Calculated properties

With HSE, we obtain for NpY3Rb3Te8 (R-3m) a computed minimum direct band gap of 1.57 eV.
Calculations on LaNaTe2O8 (I-4) with HSE yield a computed minimum direct band gap of 4.32 eV, a bandgap calculated with spin–orbit coupling (SOC) of 4.31 eV and a computed SOC-corrected minimum direct gap of 4.31 eV.
With HSE, we obtain for GdYO4H2 (Pm) a computed minimum direct band gap of 5.70 eV.
With r²SCAN, we obtain for TaAm2LuO6 (P2_1/c) a computed minimum direct band gap of 0.69 eV and a bandgap calculated with spin–orbit coupling (SOC) of 0.19 eV.
Calculations on Ti2O3 (P-1) with HSE yield a computed minimum direct band gap of 1.73 eV.
With CAM-B3LYP, we obtain for antifluorite K2Se (Fm-3m) (on the r2SCAN+rVV10 structure) a computed minimum direct band gap of 5.76 eV.
With HSE, we obtain for IrOF2 (Pca21) a computed minimum direct band gap of 0.79 eV.
Calculations on TiAg2Cs2Se4 (C222) with HSE yield a computed minimum direct band gap of 2.67 eV and a bandgap calculated with spin–orbit coupling (SOC) of 2.11 eV.
With HSE, we obtain for Ba3BN3 (P4/mmm) a computed minimum direct band gap of 1.42 eV and a bandgap calculated with spin–orbit coupling (SOC) of 1.32 eV.
With HSE, we obtain for CeNaRb2F6 (I4/m) a computed minimum direct band gap of 4.06 eV.
With HSE, we obtain for V4MnSe8 (F-43m) a computed minimum direct band gap of 1.11 eV.
With HSE, we obtain for La3AlTe6 (Cmc21) a computed minimum direct band gap of 1.87 eV and a bandgap calculated with spin–orbit coupling (SOC) of 1.56 eV.
With HSE, we obtain for α-Al2SrO4 a computed minimum direct band gap of 6.09 eV. When Al2SrO4 (P21) is measured, the optical gap is 6.5 eV (onset of fundamental absorption in VUV spectra).
Calculations on AlSHSe (Cm) with HSE yield a computed minimum direct band gap of 3.11 eV and a bandgap calculated with spin–orbit coupling (SOC) of 3.10 eV.
With r²SCAN+rVV10, we obtain for TmNd2K3Se6 (C2/m) (remark: 4f levels left out) a computed minimum direct band gap of 2.61 eV.
Calculations on V3Sc2O8 (P-1) with r²SCAN+U yield a computed minimum direct band gap of 1.15 eV.
Calculations on TlLiKF5 (C2/c) with HSE yield a computed minimum direct band gap of 5.24 eV, a bandgap calculated with spin–orbit coupling (SOC) of 5.22 eV and a computed SOC-corrected minimum direct gap of 5.22 eV.
Calculations on WHf3N6 (P-31c) with r²SCAN yield a computed minimum direct band gap of 1.18 eV.
Calculations on ZrMnBa2S5 (Cmc2_1) with r²SCAN+rVV10 yield a computed minimum direct band gap of 1.01 eV.
Calculations on VBaF6 (P-1) with GW (G0W0@r²SCAN) yield a computed minimum direct band gap of 3.91 eV, a bandgap calculated with spin–orbit coupling (SOC) of 3.84 eV, an energy separation between the spin-up and spin-down valence band maxima of 3.32 eV, a separation of the spin-resolved conduction band edges E_c↑ and E_c↓ of 0.62 eV, a quasiparticle renormalization factor Z at the VBM of 0.73 and a QP weight at the CBM of 0.72.
With HSE, we obtain for Hg5Cd5Te2S8 (I-4) a computed minimum direct band gap of 0.97 eV and a bandgap calculated with spin–orbit coupling (SOC) of 0.85 eV.
Calculations on PuPbCs2O6 (C2/m) with r²SCAN yield a computed minimum direct band gap of 1.06 eV and a bandgap calculated with spin–orbit coupling (SOC) of 0.85 eV.
With HSE, we obtain for KB3H8 (Cmcm) a computed minimum direct band gap of 7.14 eV and a bandgap calculated with spin–orbit coupling (SOC) of 6.99 eV.
With HSE, we obtain for C12H8CuN5S2 (P-1) a computed minimum direct band gap of 3.25 eV and a bandgap calculated with spin–orbit coupling (SOC) of 3.24 eV.
With r²SCAN, we obtain for cation-ordered orthorhombic TiZnN2 a computed minimum direct band gap of 3.06 eV.
With HSE, we obtain for Hg2AgLiBr6 (R-3) a computed minimum direct band gap of 2.46 eV, a bandgap calculated with spin–orbit coupling (SOC) of 2.42 eV and a computed SOC-corrected minimum direct gap of 2.42 eV.
With HSE, we obtain for ZrCs2I2Br4 (I4/mmm) a computed minimum direct band gap of 3.15 eV, a bandgap calculated with spin–orbit coupling (SOC) of 2.89 eV and a computed SOC-corrected minimum direct gap of 2.89 eV.
Calculations on C16H15AgClN3 (P-1) with HSE yield a computed minimum direct band gap of 3.53 eV and a bandgap calculated with spin–orbit coupling (SOC) of 3.51 eV.
Calculations on C12H16AgBF4N4O2 (P-4) with HSE yield a computed minimum direct band gap of 6.60 eV and a bandgap calculated with spin–orbit coupling (SOC) of 6.53 eV.
Calculations on BiNiO3 (R3) with HSE yield a computed minimum direct band gap of 1.93 eV and a bandgap calculated with spin–orbit coupling (SOC) of 1.60 eV. In experiments on BiNiO3 (triclinic distorted perovskite, P-1), the band gap is 1.1 eV (powder, soft X-ray emission and absorption).
With HSE, we obtain for AgInB2F8 (P-3) a computed minimum direct band gap of 5.67 eV, a bandgap calculated with spin–orbit coupling (SOC) of 4.99 eV and a computed SOC-corrected minimum direct gap of 5.57 eV.
With HSE, we obtain for SnCdK2O4 (C2) a computed minimum direct band gap of 3.23 eV.